DFT results

- SnPt$_6$Y in P4/mmm: r2SCAN meta-GGA avg. Bader charge (Y) 1.81 e, avg. Bader charge (Pt) -0.51 e, avg. Bader charge (Sn) 1.24 e
- Ba3GeTe4 in Pmn21: r2SCAN+rVV10 formation energy per atom -1.5 eV atom⁻¹
- Mg$_2$Na$_3$SbO$_6$ in C2/m: r2SCAN meta-GGA energy above hull (E$_{hull}$) 0.0 meV atom⁻¹, energy of cohesion 4.44 eV atom⁻¹, mass per unit volume 4.23 g/cm³, energy of formation including the spin-orbit interaction -2.246 eV atom⁻¹
- Li$_3$PdIr$_2$ in Cmmm: HSE06 hybrid DFT softest optical mode frequency at q = 0 (negative if unstable) -50.48 cm^-1
- ZrTa2P in Cmcm: r2SCAN meta-GGA stiffness matrix element C$_{11}$ 302 GPa, stiffness matrix element C$_{12}$ 126 GPa, stiffness matrix element C$_{13}$ 136 GPa, stiffness matrix element C$_{22}$ 308 GPa, stiffness matrix element C$_{23}$ 123 GPa, stiffness matrix element C$_{33}$ 329 GPa
- HfO$_2$–Ti$_3$Tl interface: r2SCAN meta-GGA (remark: a learned potential made the glass; this method failed a lab check: effective work function on HfO₂) effective workfunction Φ$_{eff}$ 3.682 eV
- C$_{16}$H$_{14}$O$_4$S$_2$ in P$\bar{1}$: r2SCAN+rVV10 shifted to the HSE06 gap refractive index at 589 nm for light polarized at 44° to b 1.75, principal refractive index at 589 nm (41° from a) 1.90, refractive index at 589 nm at 35° to the c axis 2.07
- Zr$_4$AlN$_2$S in P$\bar{6}$m2: r2SCAN meta-GGA shear modulus μ 96.3 GPa, Young's modulus E 241 GPa, Poisson's coefficient ν 0.25, mass per unit volume 5.98 g/cm³, B 162 GPa, universal anisotropy index A^U 0.21
- Na$_2$RbBO$_3$ in Pmmn: r2SCAN meta-GGA m*$_h$,a 1.6 m_0, hole mass parallel to the c-axis 2.6 m_0, hole effective mass along b 14 m_0
- CdCu$_2$SiSe$_2$S$_2$ in C2: r2SCAN meta-GGA mass per unit volume 4.93 g/cm³, energy relative to competing phases 12 meV atom⁻¹, energy of cohesion 3.61 eV atom⁻¹
- Na2CdGe2S6 in Cc, on the r2SCAN structure: DD-r2SCANH with spin-orbit coupling calculated smallest valence-to-conduction band separation at the same k-point 4.25 eV
- BiI3 in P-31m, at 300 K: r2SCAN+rVV10 phonon frequency below which 50% of the heat is carried 20 cm^-1, phonon frequency below which 90% of the heat is carried 52 cm^-1
- Li$_4$GeO$_4$ in Cmcm, O$_{\mathrm{i}}$, defect formation energy minimized over growth conditions: r2SCAN with HSE06 band edges (remark: further charges may be stable) formation energy with the Fermi level at midgap 2.79 eV
- Y$_5$B in C2/m: SevenNet-l3i5 (machine-learned potential) highest Γ-point phonon frequency of the simulation cell 367.5 cm^-1
- Mg2Ni4Ga3 in Cmce: r2SCAN meta-GGA DOS at E$_F$ 0.45 per eV per atom
- VYO$_3$ in Pnma: r2SCAN+U avg. Bader charge (Y) 2.23 e, avg. Bader charge (V) 1.92 e, avg. Bader charge (O) -1.38 e
- Rb$_2$SiSb$_2$ in Ibam, (010) plane strained biaxially by +1%: HSE06 hybrid DFT unit cell dimension a 7.750 angstrom, unit-cell parameter b 14.62 angstrom, c-axis length 7.103 angstrom, mass per unit volume 3.651 g/cm³, mean nearest-neighbour (NN) spacing 3.057 angstrom, shortest Si–neighbor distance in the first coordination shell 2.612 angstrom
- SnMgP$_2$ in I$\bar{4}$2d: r2SCAN meta-GGA conduction-band density-of-states effective mass 0.18 m_0, effective density of states in the conduction band at 300 K 1.9e+18 cm^-3, E$_{CB2}$ − E$_{CB1}$ 0.15 eV, hole effective mass m$_h$* 0.62 m_0, density-of-states mass m$_d$* for holes 0.80 m_0, effective density of states at the valence band edge at 300 K 1.8e+19 cm^-3
- glassy Zn–Al–In–O (34.7 at.% Zn, 8.5 at.% Al, 3.8 at.% In and 53.1 at.% O): r2SCAN with HSE06's shift (remark: a learned potential made the glass) n at 633 nm 1.952
- Na2ScPaS4 in P2/m: r2SCAN meta-GGA orbital-resolved DOS at E$_F$ for Sc 3d (eV⁻¹ per Sc atom) 0.92, orbital-resolved DOS at E$_F$ for Pa 6d (eV⁻¹ per Pa atom) 0.38, orbital-resolved DOS at E$_F$ for Pa 5f (eV⁻¹ per Pa atom) 1.59, orbital-resolved DOS at E$_F$ for S 3p (eV⁻¹ per S atom) 0.043
- InBiTe in Pnma: HSE06 hybrid DFT (remark: without spin-orbit coupling) calculated VBM–CBM gap 0.5 eV
- BiLa$_3$O$_2$ in I4/mmm: r2SCAN meta-GGA mass per unit volume 7.60 g/cm³
- Rh$_2$SrO$_6$ in P$\bar{3}$1m: r2SCAN meta-GGA ab-plane hole mass 2.9 m_0, hole mass parallel to the c-axis 4.0 m_0
- Sc$_2$K$_2$TeS$_6$ in C2/m: r2SCAN+rVV10 formation energy per atom -1.5 eV atom⁻¹
- Zn$_7$Ir$_4$Eu$_3$ in Immm: PBE+U magnetic moment 1.5 μB/atom
- Pd$_6$GeAs$_2$ in P$\bar{6}$2m: r2SCAN meta-GGA worst-axis ρ$_{0λ}$ 18.0 ×10⁻¹⁶ Ω m²
- hexagonal BN, sheared by +3% between the [0001] and [1$\bar{1}$00] axes: rVV10 (remark: doubtful: the differences between the cells may be largely numerical noise or rounding; without LO-TO splitting) top zone-centre optical mode 1325 cm^-1; vs experiment: unstrained BN (hexagonal, AA' stacking, P63/mmc): highest zone-centre phonon = 1367 cm⁻¹ (infrared spectroscopy)
- Hf$_5$Mg in P$\bar{6}$2m: r2SCAN meta-GGA mass per unit volume 11.54 g/cm³, mean nearest-neighbour (NN) spacing 3.115 angstrom, unit cell dimension a 5.485 angstrom, c-axis length 5.062 angstrom, mean distance d$_{avg}$ of the 12 nearest atoms from the Hf site 3.146 angstrom
- Cr$_4$MgCu$_3$O$_{12}$ in Im$\bar{3}$: r2SCAN+U average atomic basin volume of copper from Bader analysis 8.7 Å3, average atomic basin volume of magnesium from Bader analysis 5.6 Å3, average atomic basin volume of chromium from Bader analysis 6.9 Å3, average atomic basin volume of oxygen from Bader analysis 10.6 Å3
- Zn$_3$Ru$_2$La$_2$ in C2/m: r2SCAN meta-GGA high-energy cut-off of the phonon spectrum 32 meV
- CaHfGeO5 in C2/c: r2SCAN meta-GGA pressure coefficient of the band gap dE_g/dP 33.3 meV/GPa, calculated volumetric deformation potential of the energy gap -3.39 eV, calculated volume deformation potential of the minimum direct band gap -3.39 eV, B 102 GPa
- Zn$_2$SrSb$_2$ in P$\bar{3}$m1, conduction-band electrons: HSE06 with spin–orbit coupling thermopower S with 1e+18 carriers/cm³ at 900 K -94 μV K⁻¹, thermopower S with 1e+19 carriers/cm³ at 900 K -153 μV K⁻¹, thermopower S with 1e+20 carriers/cm³ at 900 K -136 μV K⁻¹